According to SCAN, tetragonal Be2GeSiAs4 in I-4 has a calculated smallest direct gap of 1.359 eV.

According to LDA, trigonal B3P2Sb in P3m1 (under biaxial strain of +1% in the (0001) plane, other dimensions fixed) has a calculated smallest direct gap of 1.489 eV.

According to HSE06, tetragonal Li2CdSnS4 in I-42m (-1.5% equibiaxial strain in (001)) has a calculated smallest direct gap of 3.029 eV. Experiment gives unstrained Li2CdSnS4 (Pmn21) a band gap of 3.26 eV (powder, diffuse reflectance).

At the HSE06 level, matlockite-type BaFI in P4/nmm shows a calculated smallest direct gap of 5.229 eV.

According to HISS, tetragonal Zr3Pt4P4 in I-42m has a calculated smallest direct gap of 1.625 eV and a hole mass (harmonic mean over directions) of 0.297 m_e.

At the ωB97X level, GeSi2 in P-3m1 shows a calculated smallest direct gap of 6.161 eV.

According to PBEsol, tetragonal aluminum antimonide in P42/mnm (at the lattice parameters of GaSb) has a calculated smallest direct gap of 1.017 eV. Experimentally, AlSb (F-43m) has a smallest direct gap of 2.22 eV (single crystal, 300 K, p-type, electroreflectance).

At the HSE06 level, GaAl2P2As in P3m1 (+0.75% biaxial strain in the (0001) plane) shows a calculated smallest direct gap of 2.436 eV.

According to HSE06, InGa3Al2P6 in P3m1 has a calculated smallest direct gap of 1.843 eV.

According to r²SCAN, SiGe in P-4m2 has a calculated smallest direct gap of 0.701 eV.

According to HSE06, Cd3Zn2STe4 in Cm (at 3 GPa) has a calculated smallest direct gap of 1.772 eV and a hole mass (harmonic mean over directions) of 0.265 m_e.

At the HSE06 level, tetragonal Cu2HgSiSe4 in I-42m shows a calculated smallest direct gap of 0.949 eV.

At the M08-SO level, cubic krypton in Fm-3m (at a pressure of 8 GPa) shows a calculated smallest direct gap of 10.76 eV. In the lab, Kr (solid, Fm-3m) at ambient pressure shows a band gap of 11.6 eV (single crystal).

At the DD-PBE0 level, orthorhombic Cu2SiS3 in Imm2 (-0.75% equibiaxial strain in (010)) shows a calculated smallest direct gap of 1.179 eV. When unstrained Cu2SiS3 (Cc) is measured, the band gap is 2.56 eV (powder).

At the LDA level, trigonal W2MoS2Se2Te2 in P3m1 (+1.5% equibiaxial strain in (0001)) (remark: doubtful: the gap is so narrow that the bands may be crossed or inverted) shows a calculated smallest direct gap of 0.132 eV.

According to HSE06, monoclinic Ag3SiF7 in Cm (+3% equibiaxial strain in (100)) has a calculated smallest direct gap of 3.333 eV.